At the r²SCAN level, Au4CuIn5 (space group P3m1) shows a formation energy per atom of -0.11 eV/atom.

At the SevenNet-l3i5 (machine-learned potential) level, UFe6Ge6 (space group P6/mmm) shows a Hill shear modulus of 43.67 GPa, a Hill-averaged Young's modulus of 119.3 GPa, a second-order elastic constant C11 of 200.1 GPa, a second-order elastic constant C12 of 123.1 GPa, a second-order elastic constant C13 of 94.76 GPa and a second-order elastic constant C33 of 319.1 GPa.

According to r²SCAN with HSE06 band edges, Ta deposited on H-terminated diamond(111) (remark: this method failed its lab check) has a Schottky barrier to the conduction band of 4.77 eV and a Schottky barrier to the valence band of 0.53 eV.

At the r²SCAN level, Mg2Ga3Al2 (space group P-1) shows a single-crystal elastic constant C45 of -0.1 GPa, a single-crystal elastic constant C46 of -0.7 GPa and a single-crystal elastic constant C56 of -0.2 GPa.

At the r²SCAN+rVV10 level, caoxite (CaC2O4·3H2O) shows a minimum H–O interatomic distance of 0.97 Å, a minimum C–O interatomic distance of 1.25 Å and a minimum Ca–O interatomic distance of 2.38 Å.

According to GFN1-xTB (tight binding), Ti (space group R-3m) has a V/N of 18.2 Å3/atom. Experimentally, Ti (P63/mmc) has a volume of 17.66 Å³/atom (diffraction).

According to r²SCAN+U, cubic CsFeO2 has a V/N of 19.4 Å3/atom.

According to r²SCAN, ZrNb3Mn6Fe2 (space group P3m1) has a formation energy per atom of -0.04 eV/atom.

At the r²SCAN level, Ca2MgO3 (space group P-3m1) (evaluated at temperature T = 600 K) shows a lattice contribution to the thermal conductivity of 5.1 W/mK, an isotopically pure κph of 5.1 W/mK, a polycrystalline lattice thermal conductivity (100 nm grain size) of 4.4 W/mK, a thermal diffusivity α (lattice only) of 1.6 mm²/s, an isochoric heat capacity Cv of 3.21 MJ/(m³ K) and a heat-capacity-weighted anharmonic phonon linewidth as a percentage of frequency of 5.3.

At the r²SCAN level, a (100)-oriented RhIr5B4 surface (space group C2/m) (outermost layer 2 Ir, subsurface B) shows a shift of the outer Ir atoms toward the vacuum, relative to the slab midplane of -0.03 Å.

According to r²SCAN, CsNpV2O8 (space group C2/m) has a V/N of 20.1 Å3/atom.

At the PBEsol level, a (10-11)-oriented Au2Sn3 surface (space group R-3c) (t_film = 8.8 Å) shows a surface energy γ of 0.51 J/m².